According to r2SCAN meta-GGA, AgBiCdF$_6$ [P$\bar{6}$] has a distance to the convex hull of 0.0 meV atom⁻¹, a cohesive energy of 3.53 eV atom⁻¹, a density of 7.67 g/cm3 and a ΔH$_f$ (incl. SOC) of -2.187 eV atom⁻¹. At the r2SCAN meta-GGA level, TiMnCoRh [F$\bar{4}$3m] shows a number of electrons in occupied 4d states per Rh atom of 8.4 and a normalized first moment of the occupied Rh 4d projected density of states about E$_F$ of -3.39 eV. According to r2SCAN meta-GGA, the TaGa$_2$ (001) surface [Cmcm] (TaGa$_2$-terminated, with TaGa$_2$ beneath) has a mean of the two principal surface stresses (tension positive) of 1.7 N/m. At the PET-MAD-S 1.6+D3(BJ) (machine-learned potential) level, KIBr$_2$ [P6$_3$/mmc] (remark: doubtful: it relaxed to a cell whose proportions differ from the given one's by over 8%) shows a polycrystalline shear modulus in the Voigt-Reuss-Hill approximation of 1.01 GPa, a VRH-averaged elastic modulus E of 2.92 GPa, an elastic modulus C$_{11}$ of 9.04 GPa, an elastic modulus C$_{12}$ of 8.01 GPa, an elastic modulus C$_{13}$ of 12.51 GPa and an elastic modulus C$_{33}$ of 31.65 GPa. At the r2SCAN meta-GGA level, antifluorite Be$_2$C shows a ΔE$_f$ of -0.3 eV atom⁻¹. Experimentally, Be2C (Fm-3m) has a formation enthalpy of -117 kJ/mol, or -0.4042 eV/atom (298 K, solution calorimetry in hydrochloric acid). At the r2SCAN meta-GGA level, ZrGa$_2$ [Imma] shows an average Bader charge of Zr of 1.30 e and an average Bader charge of Ga of -0.65 e. According to HSE06 with spin–orbit coupling, electrons in RbAu(SeO4)2 [C2/m] has a S (600 K, doping 1e+18 cm⁻³) of -750 uV/K, a S (600 K, doping 1e+19 cm⁻³) of -552 uV/K, a S (600 K, doping 1e+20 cm⁻³) of -352 uV/K and a S (600 K, doping 1e+21 cm⁻³) of -147 uV/K. According to r2SCAN meta-GGA, Pd$_2$Cu$_3$Au [P4/mmm] has a DOS at E$_F$ with SOC of 0.25 per eV per atom.